[v2-sregTM] tetragonal ordered Sn0.2Si0.8C in No. 82: calculated minimum direct energy gap = 2.198 eV
[evGW0@PBEsol] rhombohedral K2LiYI6 in No. 146: calculated minimum direct energy gap = 5.746 eV
[PBE0] α-cristobalite germanium oxide, biaxial ε∥ = +3%, (110) plane: calculated minimum direct energy gap = 6.191 eV [experimental value: unstrained GeO2 (rutile, P42/mnm): band gap = 4.68 eV (10 K, optical absorption)]
[DFT-HSE06] trigonal Al6P2AsSb3 in No. 156, biaxial ε∥ = +3%, (11-20) plane: calculated minimum direct energy gap = 0.701 eV, strain energy = 19.87 meV/atom, direction-averaged in-plane stress σip (positive for tension) = 4.027 GPa
[HSE12] rhombohedral ordered Mg0.4Cd0.4Zn0.2Te in No. 160, applied [0001]–[1-100] shear of +2.25%: calculated minimum direct energy gap = 2.309 eV
[HISS] monoclinic Ag2MgGeSe2Te2 in No. 5, fixed Ag2CdGeSe2Te2 cell: calculated minimum direct energy gap = 1.412 eV
[DD-RSH-CAM] YLuVAsO8 in I-4m2: calculated minimum direct energy gap = 6.917 eV
[M08-HX] orthorhombic ordered Ga0.75Al0.25P0.75Sb0.25 in No. 38, fixed Ga3AlP3As cell: calculated minimum direct energy gap = 3.103 eV
[HSE06+D3] rhombohedral LaFCl2 in No. 160, under an applied pressure of 2 GPa (remark: doubtful: two programs disagree under rev-vdW-DF2): calculated minimum direct energy gap = 6.152 eV
[DD-r2SCANH] tetragonal InHCl in No. 139: calculated minimum direct energy gap = 4.571 eV
[evGW@r2SCAN] trigonal LaNaSeSO8 in No. 156, fixed LaAgSeSO8 cell: calculated minimum direct energy gap = 8.636 eV
[DD-RSH-CAM] wurtzite beryllium sulphide in No. 186, biaxial ε∥ = +2%, (0001) plane: calculated minimum direct energy gap = 6.427 eV
[r2SCAN+D3(BJ)] ScSiTe3 in P-31m: calculated minimum direct energy gap = 1.200 eV
[vdW-DF] triclinic ordered BaCu2SnSe0.5S2.5Te in No. 1: calculated minimum direct energy gap = 0.839 eV
[DFT-r2SCAN] Ba4Sn2SeS7 in P1 (remark: doubtful: the cells may differ in a second way, such as a distortion that only some of them made, so their differences needn't come from the stated change): calculated minimum direct energy gap = 2.564 eV
[B3LYP] Zn3SSe2 in I-4m2, +1.6% biaxial strain in the (001) plane: calculated minimum direct energy gap = 2.797 eV
[DFT-HSE06] rhombohedral AlBAs2 in No. 160, under uniaxial strain of -3% in the [1-100] direction: calculated minimum direct energy gap = 1.310 eV, strain energy = 8.732 meV/atom, uniaxial normal stress (compression negative) = -5.154 GPa
[DFT-PBEsol] hexagonal CsSrCO3F in No. 187, biaxially strained by -3% in the (11-20) plane, cell otherwise fixed: calculated minimum direct energy gap = 4.578 eV
[DFT-r2SCAN] rhombohedral HgMg2S2Se in No. 160: calculated minimum direct energy gap = 1.129 eV
[r2SCAN+rVV10] CsLiGeF6 in P312, +3% biaxial strain in the (0001) plane, other dimensions held: calculated minimum direct energy gap = 7.071 eV
[DFT-HSE06] tetragonal Cs5CuO2Te in No. 123, under an applied pressure of 1.5 GPa: calculated minimum direct energy gap = 1.996 eV
[B3PW91] rhombohedral AuCuBr6 in No. 148 (remark: doubtful): calculated minimum direct energy gap = 0.808 eV
[DFT-PBEsol] rhombohedral caesium hexafluoroarsenate in No. 166: calculated minimum direct energy gap = 5.207 eV
[DD-RSH-CAM] monoclinic Ga2Al2NP3 in No. 8, biaxially strained by +2% in the (100) plane, cell otherwise fixed: calculated minimum direct energy gap = 1.196 eV